Simulation summary

r2SCAN meta-GGA predicts that La5Sn3C (space group P63/mcm) has a density of 6.41 g/cm³, an energy above competing phases of 45 meV/atom, a cohesive energy of 4.87 eV/atom and a states at Fermi level of 0.74 per eV per atom.
r2SCAN meta-GGA gives B2 OsSi a density of states within about 0.4 eV of the Fermi level of 0.132 states/eV per atom.
PBE force theorem predicts that NiO (space group P6<sub>3</sub>/mmc) (transition: Néel) has a Curie-Weiss temperature by the force theorem of -648 K, a magnon bandwidth by the force theorem of 317 meV and a magnon speed by the force theorem of 115.0 km/s. In experiments on NiO (Fm-3m), the Curie-Weiss temperature is -1310 K and the highest magnon energy is 117 meV (roughly, at 78 K, by inelastic neutron scattering, on a crystal with four domains).
PET-OMAD-S (machine-learned potential) predicts that Li2InGaTe4 (space group I-4) has a bulk modulus of 27 GPa.
r2SCAN+rVV10 predicts that SrNb<sub>6</sub>O (space group P4/nmm) has a volume of 17.9 Å³ per atom.
r2SCAN+rVV10 predicts that Hg3Te2Cl2 (space group I213) has a formation energy of -0.55 eV per atom.
r2SCAN meta-GGA predicts that RuCoNiAl<sub>3</sub> (space group P4mm) has a volume of 12.2 Å³ per atom.
DFT (PBEsol) gives B3 ZnO ((001) in-plane biaxial strain of +0.75%) a density of 5.688 g/cm³, a mean distance to the nearest neighbour of 1.976 Å, a shortest distance from O to its first shell of neighbours of 1.976 Å, a longest distance from O to its first shell of neighbours of 1.976 Å and a strain normal to the (001) plane of -1.177 %. Measurements on unstrained ZnO (P63mc) find a density of 5.61 g/cm³ (bulk).
r2SCAN+U gives CoFeF<sub>6</sub> (space group Imma) a volume of 16.9 Å³ per atom.
LDA (VWN) predicts that cubic BaF<sub>2</sub> (space group Fm-3m) (under 10 GPa) (remark: doubtful) has a hole mass (harmonic mean over directions) of 2.845 m_e.
r2SCAN meta-GGA predicts that ScMgCuAsP (space group P3m1) has a formation energy of -0.89 eV per atom.
DFT (PBEsol) predicts that fluorite-type LuH<sub>2</sub> ((001) plane strained biaxially by +2.25%, remaining dimensions unchanged) has a lowest optical phonon at the zone centre (negative if imaginary) of 936.9 cm⁻¹, a resistivity from phonons at 300 K (in the basal plane) of 12.87 μΩ cm, a resistivity from phonons at 300 K (along c) of 13.20 μΩ cm, an electron-phonon coupling constant λ of 0.284 and an electrons' mean free path at 300 K of 11.00 nm. Experiment gives unstrained LuH2 (cubic fluorite, Fm-3m) a resistivity of 9.3 μΩ cm (295 K, four-probe resistivity).